crystal, symmetry, system, theory, result, measured
trigonal ZrTiSnC, "P3̄m1, No. 164", -, r²SCAN, N(EF) with SOC 0.41 per eV per atom, -
hexagonal DyPdIn, "P6̄2m, No. 189", -, r²SCAN, K0 97 GPa, -
orthorhombic Mg₈ZnGa₂, "Immm, No. 71", -, r²SCAN, nearest-neighbour bond length d(Mg–Zn) 2.80 angstrom; nearest-neighbour bond length d(Mg–Ga) 2.84 angstrom; nearest-neighbour Mg–Mg distance 2.98 angstrom, -
monoclinic Rb₃KNp₂Te₆, "C2/m, No. 12", -, r2SCAN+rVV10 shifted to the HSE06 gap, refractive index at 589 nm at 7° to the c axis 2.43; refractive index at 589 nm nearly parallel to a* 2.76; refractive index n at 7° from [010] (λ = 589 nm) 2.95, -
Y3Mg2AgAu2In, Amm2, -, r²SCAN, magnesium electric field gradient (Vzz) -0.21 ×10²¹ V/m²; magnesium electric field gradient (EFG) asymmetry parameter 0.84; magnitude of the Mg quadrupole coupling constant 0.999 MHz; position of the highest-frequency peak in the magnesium NQR spectrum 0.271 MHz; silver electric field gradient (Vzz) 3.29 ×10²¹ V/m²; silver electric field gradient (EFG) asymmetry parameter 0.62, -
cubic Bi₃Ni₃O₁₁, "Pn3̄, No. 201", -, r²SCAN, atomic volume 11 Å3/atom, -
FeRh3, I4/mmm, -, r²SCAN, Fe-3d N(EF) per eV per Fe atom 0.44; Rh-4d N(EF) per eV per Rh atom 0.87, -
PbUO4, Pbcm, "Cl on O's site, site 8e at 0.3 0.09 0.58", r2SCAN with HSE06 band edges, "ZPL (h⁺ capture at q = 0) 1.69 eV; relaxation energy E_rel (hole capture, initial charge 0) 0.72 eV; avg. phonon energy (h⁺ capture at q = 0) 77 meV; lower bound on the electron–phonon coupling strength (Huang–Rhys S) for hole capture at defect charge 0 9.4; classical barrier ΔEb for non-radiative hole capture in the 0 charge state 0.32 eV; emission peak energy for radiative hole capture in charge state 0 0.96 eV", -
monoclinic V₂Ni₈As, "C2/m, No. 12", -, r²SCAN, magnetization M 0.0 μB/atom, -
monoclinic Ni₂Au₈Zn, "C2/m, No. 12", -, r²SCAN, N(EF) 0.45 per eV per atom, -
Zr2Fe3Co, R-3m, -, r²SCAN, bare plasma frequency ωpl 3.74 eV; rms band velocity at the Fermi level 3.39 ×10⁵ m/s; ρ·λ 12.4 ×10⁻¹⁶ Ω m²; lowest free-carrier plasma energy 3.68 eV; maximum plasma frequency 3.86 eV; product of bulk resistivity and mean free path (ρ0λ) along the optimal axis 11.7 ×10⁻¹⁶ Ω m², -
MgTe, F-43m, "Cl substituting for Te, 1 in 16", DFT-LDA, calculated largest Eg near the Fermi energy 2.053 eV; calculated E_gap (HOMO-LUMO) 0.000 eV, undoped MgTe (F-43m): band gap 3.6 eV